First-principles data

| formula | symmetry | case | experiment | functional | remark | result |
|---|---|---|---|---|---|---|
| β-tellurium dioxide | - | - | TeO2 (alpha, tetragonal paratellurite, P41212): electronic permittivity = 5.38 (single crystal, along c, 300 K, FT-IR reflectance) | r²SCAN+rVV10 and r²SCAN | - | Raman shift of the strongest line 677 cm-1; strongest Raman peak area as % of total spectral area 32; scattering efficiency of the strongest Raman-active phonon 950 ×10⁻⁹ per cm per sr; summed Raman efficiency ΣS_i (all peaks) 3000 ×10⁻⁹ per cm per sr; mean optical dielectric constant 4.54 |
| TiTaCuAu | P4mm | - | - | DFT-r2SCAN | - | R(450 nm) 56 %; R(550 nm) 58 %; R(633 nm) 55 %; R(650 nm) 55 % |
| PtIn6Ge2O9 | Fm-3m | holes | - | HSE06 with spin–orbit coupling | - | (S²σ/τ)_max at T = 300 K 15 ×10¹⁰ W/(m K² s); (S²σ/τ)_max at T = 600 K 17 ×10¹⁰ W/(m K² s); (S²σ/τ)_max at T = 900 K 18 ×10¹⁰ W/(m K² s) |
| Ba2SrTi3O9 | Amm2 | (010) in-plane biaxial strain of -4.5%, no out-of-plane cell relaxation | - | DFT-PBEsol | - | elastic strain energy 71.52 meV atom⁻¹; average in-plane normal stress (+ tensile, − compressive) -23.23 GPa |
| BaYMn4P4 | P4/mmm | at p = 1.5 GPa | - | DFT (LDA) | - | magnetic moment per atom 0.15 μB/atom |
| Sc3Ni11Ge4 | P63/mmc | - | - | DFT-r2SCAN | - | plasma energy ħω_p 1.98 eV; root-mean-square Fermi velocity 1.54 ×10⁵ m/s; product of electrical resistivity ρ and carrier mean free path λ 21.4 ×10⁻¹⁶ Ω m²; minimum plasma energy ħω_p 1.82 eV; Drude plasma energy (maximum over directions) 2.25 eV; ρλ product along the best axis 17.1 ×10⁻¹⁶ Ω m² |
| Cr2(PO4)(P2O7) | C2/c | - | - | r²SCAN+U | - | Pugh ratio (K/G) 1.63; longitudinal sound velocity vL 7.14 km s⁻¹; transverse sound velocity 4.15 km s⁻¹; Debye velocity 4.61 km s⁻¹; Debye temp. 600 K; glass limit of κ_lat 1.6 W/mK |
| BaPb(SO4)2 | Pmc21 | - | - | r²SCAN shifted to the HSE06 gap | - | long-wavelength limit of the optical refractive index n∞ 1.78; high-frequency dielectric constant 3.16; index of refraction at 589 nm 1.80; Δn (long-wavelength limit) 0.019; optical birefringence at 589 nm 0.019; Abbe number (νd) 54 |
| Fe2Pd | Cmmm | - | - | PBEsol+SOC | - | density of states within about 0.2 eV of the Fermi energy 0.980 states/eV per atom; highest spin magnetic moment among all atomic sites 2.747 μB; maximum on-site orbital magnetic moment (absolute value) 0.066 μB |
| Pb2TmSbO6 | R-3 | - | - | DFT-r2SCAN | - | high-frequency dielectric constant 5.28; index of refraction 2.30; optical birefringence 0.003; below-bandgap Fresnel reflectance 0.155; αel 19.8 Å³ per formula unit |
| SbAs3Te6 | P21/m | - | - | r²SCAN+rVV10 | - | enthalpy of formation -0.01 eV atom⁻¹ |
| amorphous Si19.1B9.3Zr9O47.6N15 | - | - | - | r²SCAN+rVV10 | a learned potential made the glass | harmonic heat capacity at 100 K 0.214 J/(g K); harmonic heat capacity at 150 K 0.342 J/(g K); harmonic heat capacity at 200 K 0.451 J/(g K); harmonic heat capacity at 250 K 0.543 J/(g K); harmonic heat capacity at 300 K 0.619 J/(g K); harmonic heat capacity at 400 K 0.733 J/(g K) |
| C2H4AlCl4Cu | Pna21 | - | - | r²SCAN+rVV10 | - | average volume per atom 16.3 Å^3/atom |
| ScMnNi4 | F-43m | (100) surface | - | DFT-r2SCAN | - | surface energy per unit area 2.17 J m-2 |
| NiAuO2 | P63/mmc | - | - | r²SCAN+U | - | Ni-projected spin moment magnitude from a calculation with spin-orbit coupling 1.42 μB; Au-projected spin moment magnitude from a calculation with spin-orbit coupling 0.14 μB; total ms (with SOC) 1.16 μB per formula unit |
| Ni6IrZn3 | P21/m | - | - | DFT-r2SCAN | - | magnetic moment per atom 0.00 μB/atom |
| AlSbSe4 | C2/m | - | - | r²SCAN+rVV10 | - | real part of the relative permittivity at 633 nm 9.1; dielectric loss factor ε″ at 633 nm wavelength 2.8 |
| CaCuAl | I4/mmm | - | - | DFT-PBEsol | - | average volume per atom 21.0 Å^3/atom |
| C15H12Cl2N2O2 | P-1 | - | - | r²SCAN+rVV10 | - | average volume per atom 10.3 Å^3/atom |
| rutile (titanium dioxide) | - | - | - | DFT-r2SCAN | - | centre of the most intense infrared absorption band 87 cm-1; intensity of the strongest IR band 3825 km/mol; total intensity of the IR-active modes 7469 km/mol; highest polar LO phonon frequency 793 cm-1 |
| CrZrSnO6 | P42nm | - | - | r²SCAN+U shifted to the HSE06 gap | - | calculated energy difference ΔE (absorption onset minus band gap) 0.13 eV; optical absorption edge at 10 μm⁻¹ (direct transitions only) 2.39 eV; α at 589 nm (direct transitions only) 0.00 per μm; limiting efficiency of a 0.5-micrometre-thick solar cell based on the direct absorption spectrum 14.6 % |
| Sr4BiI5 | C2/m | Bi_I center, Wyckoff site 2c, atomic coordinates 0, 0, 0.5 | - | DFT-HSE06 | - | (0/1+) CTL above the VBM 0.17 eV; (0/1+) CTL below the CBM 1.81 eV; (1-/0) CTL above the VBM 0.56 eV; (1-/0) CTL below the CBM 1.43 eV; (2-/1-) CTL above the VBM 1.68 eV; (2-/1-) CTL below the CBM 0.31 eV |
| GaCr5Se8 | F-43m | for T = 600 K | - | DFT-r2SCAN | metallic, and in good metals electrons carry most of the heat; the lattice part leaves out scattering by electrons, so may be too high | lattice contribution to the thermal conductivity 4.2 W/mK; isotopically pure lattice thermal conductivity 4.3 W/mK; lattice contribution to the thermal conductivity with 100 nm grains 2.6 W/mK; lattice thermal diffusivity 2.2 mm²/s; constant-volume heat capacity 1.91 MJ/(m³ K); anharmonic phonon linewidth as a percentage of phonon frequency (weighted by heat capacity) 1.6 |
| Y8Si3PTe3 | R-3m | - | - | r²SCAN+rVV10 | - | R(450 nm) 35 %; R(550 nm) 33 %; R(633 nm) 41 %; R(650 nm) 41 % |